* B1 rubidium bromide: PBEsol volume 40.1 Å^3/atom; vs expt.: volume = 40.65 Å³/atom (diffraction)
* ordered MoAs0.5P0.5 (P-6m2, #187): PET-MAD-S 1.6 (machine-learned potential) Hill-averaged shear modulus GH 133.4 GPa, E_VRH 321.6 GPa, elastic stiffness constant C11 313.0 GPa, elastic stiffness constant C12 73.76 GPa, elastic stiffness constant C13 112.4 GPa, elastic stiffness constant C33 448.9 GPa
* germanium grown at 900 °C with gallium and tin doping concentrations of 10^20.44 and 10^20 cm⁻³: HSE (25% exact exchange in Si, 33% in Ge) defect energies with mass action (remark: in holes, at the solubility limit) log10 of the doping limit per cubic centimeter 20.72
* PtRhSeBr5 (P-1, #2): r²SCAN+rVV10 electron effective mass for density of states calculations 1.71 m_0, lightest principal electron mass 0.52 m_0, electron effective mass in the heaviest direction 4.28 m_0, vertical energy gap from the conduction band edge to the next band up 0.27 eV, hole density-of-states effective mass 2.61 m_0, hole effective mass in the lightest direction 1.10 m_0
* InAuPdAg (P3m1): PBEsol ρλ product along [001] 13.02 10⁻¹⁶ Ω m²
* CdBe(SCN)4 (C2, #5): DD-r²SCANH with spin-orbit coupling calculated energy band gap 7.28 eV
* ordered LiMgHg0.5Cd2.5 (P4/mmm, #123): r2SCAN net magnetic moment μ 0.00 Bohr magnetons per atom
* HeFe2F6 (Fm-3m, #225): HSE06 net magnetic moment μ 0.00 Bohr magnetons per atom
* YCu2O4 (I41/a): r2SCAN ΔHf -1.91 eV per atom
* Au2MoO4 (I4_1/amd, #141): PBE net magnetic moment μ 0.00 Bohr magnetons per atom
* ordered Hf0.5Ti0.5Si (P2_1/m, #11): PET-OMAD-S (machine-learned potential) volume 15.7 Å^3/atom
* ordered Sc0.5In0.5N(110) surface (P4/mmm, #123), film thickness 9.2 Å: r²SCAN+SOC calculated energy band gap 0.30 eV
* Rb2NaAuO (P4/mmm, #123): PBEsol ρ 4.833 g/cm³, avg. NN distance rNN 2.726 Å, unit-cell parameter a 5.613 Å, c 4.437 Å, mean separation ⟨d⟩ between sodium and its 2 closest neighbors 2.219 Å
* Ba3CaBr8 (P-43m): r²SCAN, of the electrons alone refractive index anisotropy (Δn) 0.000, refractive index (RI) 1.773
* SrZn5 (P6/mmm, #191), lattice fixed to that of LaZn5: PBEsol+D3(BJ) D(E) averaged from about 0.2 eV below to about 0.2 eV above EF 0.344 states/eV per atom
* full-Heusler ScNi2Sn: PBEsol volume 14.7 Å^3/atom; vs expt.: volume = 15.10 Å³/atom (diffraction)
* CsNa2P (P-6m2, #187): LAK net magnetic moment μ 0.00 Bohr magnetons per atom
* NaVMoO6 (Pc, #7): r2SCAN ΔHf -2.26 eV per atom
* Hg2SnSe4 (I-4): HSE06 calculated energy band gap 0.88 eV
* SrMgSn2O6 (C2/m, #12): HSE06 net magnetic moment μ 0.00 Bohr magnetons per atom
* CaZn2Sb2 (P-3m1, #164): r2SCAN unit-cell parameter a 4.441 Å, c 7.462 Å, ρ 5.398 g/cm³, avg. NN distance rNN 2.794 Å, shortest Zn nearest-neighbour distance 2.690 Å, longest Zn bond length in the first coordination shell 2.785 Å; vs expt.: a = 4.441 Å
* CsBaAlF6 (P3m1, #156): HSE06 volume 17.8 Å^3/atom
* BeMn2S4 (Fd-3m, #227): r2SCAN ρ 3.48 g/cm³, formation energy with respect to competing phases 78 meV per atom, cohesive energy (E_coh) 4.08 eV per atom, D(EF) 0.41 per eV per atom
* AlWO4F (C2/c): HSE06 calculated Eg (direct) 6.17 eV